Calculated properties

BaSr3Co2Pd2N2 (space group Fmmm), +1% biaxial strain in the (010) plane, other dimensions held by SCAN+rVV10 => calculated band gap 0.0 eV
Ga<sub>2</sub>TeSe (space group P-6m2, no. 187), P-6m2-ordered, unlike-pair fraction 33% by evGW@r2SCAN => calculated band gap 1.5 eV [measured: GaTe0.5Se0.5 (alloy, monoclinic, C2/m): band gap 1.8 eV (nanostructure, photoluminescence)]
Pd(NH<sub>3</sub>)<sub>4</sub>Cl<sub>2</sub>·4NH<sub>3</sub> (space group P2<sub>1</sub>/c, no. 14) by r2SCAN+rVV10 => calculated band gap 3.7 eV
LaNiIrSn<sub>2</sub> (space group P4/nmm, no. 129) by DFT (r2SCAN) => calculated band gap 0.0 eV
KMgSb (space group P4/nmm, no. 129) by hybrid DFT (HSE06) => calculated band gap 1.9 eV
SrLaCu<sub>2</sub>In<sub>12</sub> (space group I4/mmm, no. 139) by DFT (PBEsol) => calculated band gap 0.0 eV
Ta<sub>3</sub>W<sub>2</sub>Mo (space group Cmmm, no. 65) by WC => calculated band gap 0.0 eV
TaCo<sub>4</sub>Cu (space group F-43m, no. 216), ε<sub>biax</sub> = +4.5% in the (001) plane, all other strains zero by DFT-LDA => calculated band gap 0.0 eV
Mg<sub>2</sub>GeO<sub>4</sub>(110) (space group Pbam, no. 55), 8.9 Å thin film by DFT (PBEsol) => calculated band gap 1.6 eV [measured: Mg2GeO4 (spinel, Fd-3m): optical gap 5.1 eV (film, spectroscopic ellipsometry)]
ZrRuCoMg (space group F-43m, no. 216) by HISS => calculated band gap 0.0 eV
monoclinic sodium yttrium diphosphate (space group No. 11) by DD-RSH-CAM with spin-orbit coupling => calculated band gap 9.7 eV
Co<sub>2</sub>S (space group Cmcm, no. 63), 4 GPa by rev-vdW-DF2 => calculated band gap 0.0 eV
PdRe<sub>2</sub>O<sub>8</sub> (space group C222<sub>1</sub>, no. 20) by hybrid DFT (HSE06) => calculated band gap 3.0 eV
CoV<sub>5</sub>O<sub>12</sub> (space group P1, no. 1) by hybrid DFT (HSE06) => calculated band gap 0.9 eV
Mg<sub>3</sub>Ir<sub>5</sub>Si<sub>2</sub> (space group P4/mbm, no. 127) by DFT (r2SCAN) => calculated band gap 0.0 eV
Cs<sub>4</sub>MgS<sub>3</sub> (space group P-1, no. 2) by hybrid DFT (HSE06) => calculated band gap 3.5 eV
CsCuCl<sub>2</sub>F (space group Fmmm, no. 69) by hybrid DFT (HSE06) => calculated band gap 2.6 eV
Zr<sub>2</sub>PtIrSi<sub>2</sub> (space group Pmn2<sub>1</sub>, no. 31) by M11-L => calculated band gap 0.0 eV
C6H12Cl4N2O2Sn (space group P-1) by hybrid DFT (HSE06) => calculated band gap 5.2 eV
SbNbO4 (space group Cmc21) by hybrid DFT (HSE06) => calculated band gap 3.3 eV [measured: SbNbO4 (Pna21): band gap 3.1 eV (powder)]
AsOF (space group P21), -1% biaxial strain in the (010) plane by HSE12 => calculated band gap 5.4 eV
NaAlSiSe4 (space group I-4), on the lattice of NaAlSiS4 by hybrid DFT (HSE06) => calculated band gap 4.1 eV
C<sub>16</sub>H<sub>16</sub>NOP (space group P2<sub>1</sub>, no. 4) by hybrid DFT (HSE06) => calculated band gap 4.0 eV
BaCrWO<sub>6</sub> (space group C2, no. 5) by r2SCAN+U => calculated band gap 1.1 eV